First-principles data

PBEsol run on Ti2Cd [I4/mmm] finished: minimum optical phonon frequency ω_min at the Γ point (imaginary modes negative) = 110.3 cm-1, average linear CTE at 300 K = 9.996 ppm/K, mode-averaged Grüneisen parameter at T = 300 K = 1.381, C_p at 300 K = 72.39 J/(mol K), absolute entropy at 298.15 K = 96.90 J/(mol K)
PET-OMAD-S (machine-learned potential) run on LuRu2Si2 [I4/mmm] finished: minimum optical phonon frequency ω_min at the Γ point (imaginary modes negative) = 78.95 cm-1, average linear CTE at 300 K = 7.712 ppm/K, mode-averaged Grüneisen parameter at T = 300 K = 1.588, C_p at 300 K = 111.70 J/(mol K), absolute entropy at 298.15 K = 148.60 J/(mol K)
PBEsol run on zinc-blende InAs [F-43m] finished: average linear CTE at 300 K = 5.090 ppm/K, mode-averaged Grüneisen parameter at T = 300 K = 0.607, C_p at 300 K = 47.70 J/(mol K), absolute entropy at 298.15 K = 78.32 J/(mol K); vs experiment: linear thermal expansion coefficient 5.3 10⁻⁶/K (298 K), Grüneisen parameter 0.54 (298 K), heat capacity 47.8 J/(mol K) (sphalerite, 298.2 K), standard entropy 75.7 J/(mol K) (single crystal, 298 K)
a learned potential, quasi-harmonic to first order, at constant pressure, on a structure that the potential relaxed and DFT didn't run on Pd3Tl7 [P63mc] finished: constant-pressure heat capacity at 300 K from a machine-learning potential = 261 J/(mol K)
PBEsol run on KTaO3 [Pm-3m], at 2 GPa finished: average linear CTE at 300 K = 5.340 ppm/K, mode-averaged Grüneisen parameter at T = 300 K = 1.287, C_p at 300 K = 101.05 J/(mol K), absolute entropy at 298.15 K = 108.20 J/(mol K); vs experiment: KTaO3 (Pm-3m) at ambient pressure: linear thermal expansion coefficient 6.8 10⁻⁶/K (single crystal), heat capacity 100 J/(mol K) (powder, 303.15 K, differential scanning calorimetry); KTaO3 (cubic perovskite, Pm-3m) at ambient pressure: Grüneisen parameter 1.4 (298 K)
PET-OMAD-S (machine-learned potential) run on cubic LuH2 finished: minimum optical phonon frequency ω_min at the Γ point (imaginary modes negative) = 995.5 cm-1, average linear CTE at 300 K = -0.088 ppm/K, mode-averaged Grüneisen parameter at T = 300 K = -0.017, C_p at 300 K = 30.72 J/(mol K), absolute entropy at 298.15 K = 40.02 J/(mol K)
PBEsol run on MoP [P-6m2] finished: minimum optical phonon frequency ω_min at the Γ point (imaginary modes negative) = 409.9 cm-1, average linear CTE at 300 K = 5.167 ppm/K, α_⊥c(300 K) = 5.271 ppm/K, linear thermal expansion coefficient parallel to the c axis at 300 K = 4.960 ppm/K, mode-averaged Grüneisen parameter at T = 300 K = 1.454, C_p at 300 K = 42.72 J/(mol K)
PBEsol run on ordered Mg0.5Cd0.5Ag [Fm-3m] finished: minimum optical phonon frequency ω_min at the Γ point (imaginary modes negative) = 94.59 cm-1, average linear CTE at 300 K = 20.87 ppm/K, mode-averaged Grüneisen parameter at T = 300 K = 2.402, C_p at 300 K = 50.66 J/(mol K), absolute entropy at 298.15 K = 84.90 J/(mol K)
PBEsol, quasi-harmonic to first order, at constant pressure run on Re2H [P-3m1] finished: PBEsol specific heat at constant pressure at 300 K = 56.1 J/(mol K)
PBEsol run on ordered CuAl0.5Ga0.5Se2 [I-4] finished: average linear CTE at 300 K = 7.179 ppm/K, mode-averaged Grüneisen parameter at T = 300 K = 0.852, C_p at 300 K = 93.60 J/(mol K), absolute entropy at 298.15 K = 139.52 J/(mol K)
harmonic phonons (r²SCAN+U, with PBE+U's Born charges) run on Ba2CoTeO6 [Fm-3m] finished: harmonic lattice specific heat at T = 298 K at the r²SCAN+U level = 204 J/(mol K)
PET-OMAD-S (machine-learned potential) run on zinc-blende GaAs [F-43m] finished: average linear CTE at 300 K = 6.407 ppm/K, mode-averaged Grüneisen parameter at T = 300 K = 0.716, C_p at 300 K = 46.88 J/(mol K), absolute entropy at 298.15 K = 67.52 J/(mol K); vs experiment: linear thermal expansion coefficient 5.75 10⁻⁶/K (zincblende, 300 K), Grüneisen parameter 0.75 (high-temperature value, thermal expansion), heat capacity 50.6 J/(mol K) (zincblende, 300 K), standard entropy 64.2 J/(mol K) (298 K)
PET-OMAD-S (machine-learned potential) run on Zr2NbB6 [R-3m] finished: average linear CTE at 300 K = 7.231 ppm/K, mode-averaged Grüneisen parameter at T = 300 K = 1.716, C_p at 300 K = 149.58 J/(mol K), absolute entropy at 298.15 K = 114.57 J/(mol K)
r²SCAN, harmonic, at constant volume run on AlB2-type ThAl2 finished: lattice specific heat at 298 K in the harmonic approximation (r2SCAN) = 67.8 J/(mol K)
PBEsol, harmonic run on RbNaTa2O6 [Pmm2], element: Na finished: ratio of upper to lower edge frequency of the lowest phonon band gap (PBEsol, 1 if no gap) = 1.04, ZPE (PBEsol) = 56.3 meV/atom, PBEsol vibrational entropy S_vib at 298 K = 239 J/(mol K), isochoric heat capacity at T = 298 K from harmonic lattice dynamics (DFT-PBEsol) = 204 J/(mol K), mean vibration frequency ⟨ω⟩ of sodium atoms with the PBEsol functional = 108 cm-1, one-dimensional root mean square displacement of sodium atoms at 298 K (PBEsol) = 0.188 angstrom
PET-OMAD-S (machine-learned potential) run on ordered AlP0.5Sb0.5 [P-4m2] finished: minimum optical phonon frequency ω_min at the Γ point (imaginary modes negative) = 92.09 cm-1, average linear CTE at 300 K = 5.702 ppm/K, mode-averaged Grüneisen parameter at T = 300 K = 0.741, C_p at 300 K = 43.98 J/(mol K), absolute entropy at 298.15 K = 55.54 J/(mol K)
PBEsol, harmonic run on BaCu2O2 [I41/amd] finished: PBEsol vibrational entropy S_vib at 298 K = 163.0 J/(mol K), lowest cell-doubling zone-boundary phonon frequency from PBEsol (imaginary frequencies given as negative) = 38 cm-1, highest Γ-point phonon frequency without LO-TO splitting (PBEsol) = 610 cm-1, average phonon wavenumber in GGA-PBEsol = 239 cm-1, ZPE (PBEsol) = 44.4 meV/atom, ratio of upper to lower edge frequency of the lowest phonon band gap (PBEsol, 1 if no gap) = 1.67
PET-OMAD-S (machine-learned potential) run on antiperovskite Ti3InC [Pm-3m] finished: minimum optical phonon frequency ω_min at the Γ point (imaginary modes negative) = 163.4 cm-1, average linear CTE at 300 K = 7.502 ppm/K, mode-averaged Grüneisen parameter at T = 300 K = 1.403, C_p at 300 K = 105.90 J/(mol K), absolute entropy at 298.15 K = 121.60 J/(mol K)
a learned potential, harmonic, on a structure that the potential relaxed and DFT didn't run on pyrochlore Y2Ge2O7 finished: ω_upper/ω_lower of the lowest phonon gap (MLIP, 1 if none) = 1, MLIP zero-point energy E_ZPE = 74.6 meV/atom, vibrational entropy at 298 K from a machine-learning potential = 176 J/(mol K)
PBEsol run on zircon-type YAsO4 [I41/amd] finished: minimum optical phonon frequency ω_min at the Γ point (imaginary modes negative) = 85.03 cm-1, average linear CTE at 300 K = 3.917 ppm/K, mode-averaged Grüneisen parameter at T = 300 K = 0.665, C_p at 300 K = 111.66 J/(mol K), absolute entropy at 298.15 K = 114.84 J/(mol K); vs experiment: heat capacity 120.75 J/(mol K) (single crystal, 298.15 K)
PET-OMAD-S (machine-learned potential) run on ordered In0.5Al0.5N [P3m1] finished: absolute entropy at 298.15 K = 34.42 J/(mol K)
PBEsol, quasi-harmonic to first order, at constant pressure run on InGe3Si6 [I-4m2] finished: PBEsol specific heat at constant pressure at 300 K = 216 J/(mol K)
PBEsol run on B1 NaF finished: average linear CTE at 300 K = 31.93 ppm/K, mode-averaged Grüneisen parameter at T = 300 K = 1.576, C_p at 300 K = 47.22 J/(mol K), absolute entropy at 298.15 K = 51.20 J/(mol K); vs experiment: linear thermal expansion coefficient 36 10⁻⁶/K (293 K), Grüneisen parameter 1.503 (rock salt, 300 K, from expansion, bulk modulus, heat capacity), heat capacity 46.85 J/(mol K) (298 K), standard entropy 51.3 J/(mol K) (298 K)
r²SCAN+rVV10, harmonic, at constant volume run on BaMg2Sb2 [P-3m1], element: Sb finished: lattice specific heat at 298 K in the harmonic approximation (r2SCAN) = 119.0 J/(mol K)